## PrYO2 (R-3m, #166)
HSE results
computed energy band gap: 0.00 eV

## ordered Sr0.5Ca0.5S (P6_3/mmc, #194)
r2SCAN+rVV10 results
hull distance: 63 meV per atom
E_coh: 5.00 eV atom⁻¹
ρ_calc: 3.19 g/cm3

## RuCoSi (P4/nmm, #129)
MACE-MPA-0 (machine-learned potential) results
bulk modulus B_0: 201 GPa

## ordered TiTe0.25S0.25Se1.5 (Pm, #6)
rev-vdW-DF2 results
electronic DOS in a window of about ±0.4 eV centered on the Fermi energy: 0.401 states/eV per atom

## TiPt6Pd (P4/mmm, #123), biaxial ε_∥ = -2%, (001) plane
GGA-PBEsol results
frequency of the lowest Γ-point optical mode (negative values denote imaginary frequencies): 84.26 1/cm

## LaScSi3 (Cmcm, #63)
r²SCAN results
ε″ (interband, 3 eV): 12
ε″ (interband, 5 eV): 9.3

## La8P3OS4 (R-3m, #166)
r2SCAN+rVV10 results
Bader volume averaged over La sites: 22.4 Å3
Bader volume averaged over P sites: 30.2 Å3
Bader volume averaged over O sites: 17.6 Å3
Bader volume averaged over S sites: 28.5 Å3

## ordered MgSiP0.5Sb1.5 (C2, #5)
SevenNet-l3i5 (machine-learned potential) results
shear modulus (VRH average): 16.60 GPa
Young's modulus (Voigt–Reuss–Hill average): 44.69 GPa
highest Gamma-point phonon wavenumber of the calculated cell: 387.8 1/cm
Hill-averaged Poisson ratio: 0.346
polycrystalline longitudinal sound velocity: 4.370 km/s
transverse sound velocity v_t of the polycrystalline aggregate: 2.118 km/s

## ordered CsCd0.5Zn0.5Cl3 (Fm-3m, #225)
r2SCAN + spin-orbit coupling results
r2SCAN+SOC band gap: 2.38 eV

## Cs2CdPH (P2_1/m, #11)
r2SCAN+rVV10 results
computed energy band gap: 1.87 eV

## Na2AgCrCl6 (P2_1/c, #14)
r2SCAN+U results
nearest-neighbour Cr–Cl distance: 2.37 angstrom
nearest-neighbour Ag–Cl distance: 2.70 angstrom
nearest-neighbour Na–Cl distance: 2.80 angstrom

## zinc-blende AlAs (F-43m), C on As's site next to interstitial H
HSE results
total magnetic moment in charge state 0: 0 μ_B
total magnetic moment in charge state -2: 0 μ_B

## antiperovskite Ce3AlN (Pm-3m, #221)
r²SCAN results
5d orbital population per Ce atom (occupied states): 2.0
occupied Ce 5d band center relative to the Fermi level: -1.89 eV
4f orbital population per Ce atom (occupied states): 1.1
occupied Ce 4f band center relative to the Fermi level: -0.67 eV
3p orbital population per Al atom (occupied states): 2.1
occupied Al 3p band center relative to the Fermi level: -1.30 eV

## ordered In0.25Ga0.75N (P-43m, #215), Ce_In
r2SCAN with HSE06 band edges results
remark: further charges may be stable
ZPL energy for hole capture by the 0 charge state: 1.54 eV
reorganisation energy λ for hole capture by a centre of charge 0: 0.33 eV
mean phonon energy ħω for hole capture at q = 0: 74 meV
lower limit of the Huang-Rhys parameter for hole capture at q = 0: 4.5
classical NMP hole-capture barrier (initial charge state 0): 1.08 eV
photoluminescence peak energy for radiative recombination of a valence-band hole with the defect in charge state 0: 1.20 eV

## CaY3Ti4O12 (P1, #1)
r2SCAN+U results
G: 85.2 GPa
E: 221 GPa
Poisson ratio: 0.30
ρ_calc: 4.96 g/cm3
hydrostatic bulk modulus: 181 GPa
universal anisotropy: 0.11

## CaNbO3 (R3c, #161)
r²SCAN results
resistivity × MFP, worst axis: 15.1 ×10⁻¹⁶ Ω m²
current spin polarization: 4 %

## Cs4CaNi3F12 (R-3m, #166)
r2SCAN+U results
C11: 82.5 GPa
C12: 32.4 GPa
C13: 34.5 GPa
C33: 101 GPa
C44: 24.1 GPa
C14: -1.2 GPa

## SnMnO4 (P2_1/c, #14)
MACE-MPA-0 (machine-learned potential) results
shear modulus (VRH average): 85.79 GPa
Young's modulus (Voigt–Reuss–Hill average): 218.0 GPa
Hill-averaged Poisson ratio: 0.271
polycrystalline longitudinal sound velocity: 6.804 km/s
transverse sound velocity v_t of the polycrystalline aggregate: 3.816 km/s
θ_D from the mean sound velocity: 565.7 K

## K2Ag2PuS4 (C2/m, #12)
r²SCAN results
band center ε_5f − E_VBM of occupied Pu states: -1.30 eV
3p orbital population per S atom (occupied states): 4.8
band center ε_3p − E_VBM of occupied S states: -2.29 eV

## HgCd3Te4 (P-4m2)
r²SCAN results
NLO coefficient d_powder: 117 pm/V
largest second-harmonic generation d coefficient for all-parallel polarisations: 160 pm/V
Miller δ: 0.251 pm/V

## Sc2Rh4ZnAl (P4/mmm, #123)
r²SCAN results
nearest-neighbour Rh–Al distance: 2.66 angstrom
nearest-neighbour Sc–Rh distance: 2.66 angstrom
nearest-neighbour Rh–Zn distance: 2.69 angstrom

## (11-1)-oriented ordered AgGaTe1.5S0.5 surface (C2, #5), terminated by Ag over Te, from the bulk band edges
r2SCAN+rVV10 results
surface ionization potential: 5.27 eV

## ScZr2N3 (C2/m, #12)
r²SCAN results
ρ_calc: 6.31 g/cm3
energy relative to competing phases: 5 meV per atom
E_coh: 7.01 eV atom⁻¹
N(E_F): 0.27 per eV per atom

## quadruple perovskite CaCu3Mn4O12 (Im-3)
r²SCAN results
volume per atom: 9.3 Å³ per atom
observed: volume = 9.49 Å³/atom (diffraction)

## Mg2ZrRh (F-43m, #216), Sn_Mg (next to 4 Mg and 4 Zr), sublattice concentration 1/16
r2SCAN+SOC results
substitution energy E_sub: -0.99 eV

## chalcopyrite AgInSe2
GW (G₀W₀@r2SCAN) results
quasi-particle pole strength at the valence band top: 0.71
spectral weight of the quasiparticle peak at the CBM: 0.74

## junction between K0.5Ag0.5TaO3 and KTa0.5Nb0.5O3, strained to K0.5Ag0.5TaO3 (001)
a dielectric-dependent hybrid + spin-orbit coupling results
remark: this method failed a lab check: barrier for electrons
conduction band offset ΔE_c (positive if lower in K0.5Ag0.5TaO3): -0.467 eV

## Zr2Pd3Cu2 (C2/m, #12)
r²SCAN results
ε″ (interband, 0.5 eV): 39
ε″ (interband, 0.75 eV): 37
ε″ (interband, 1 eV): 30
ε″ (interband, 1.25 eV): 26
ε″ (interband, 1.5 eV): 23
ε″ (interband, 2 eV): 19

## InTiF4 (P2_1, #4)
r2SCAN+U results
computed energy band gap: 1.12 eV

## Fe2Ni9As (P4/mmm, #123), at 2.5 gigapascals
GGA-PBEsol results
unit cell dimension a: 3.493 angstrom
lattice constant c: 10.48 angstrom
ρ_calc: 9.281 g/cm3
mean nearest-neighbour distance: 2.452 angstrom
d_min(Ni–first shell): 2.448 angstrom
first-shell Ni bond distance (max.): 2.503 angstrom

## Sc2ZrZnN (P4/mmm, #123)
GGA-PBEsol results
resistivity–mean free path product in the basal plane: 25.28 10⁻¹⁶ Ω m²
ρλ along the c-axis: 14.62 10⁻¹⁶ Ω m²
Hill-averaged Poisson ratio: 0.205
polycrystalline longitudinal sound velocity: 6.968 km/s
transverse sound velocity v_t of the polycrystalline aggregate: 4.246 km/s
θ_D from the mean sound velocity: 547.7 K

## C12H10Cl2N2O4Pd (P-1, #2)
r2SCAN+rVV10 results
Bader volume averaged over N sites: 11.5 Å3
Bader volume averaged over H sites: 4.7 Å3
Bader volume averaged over Pd sites: 16.9 Å3
Bader volume averaged over C sites: 9.3 Å3
Bader volume averaged over O sites: 17.3 Å3
Bader volume averaged over Cl sites: 28.8 Å3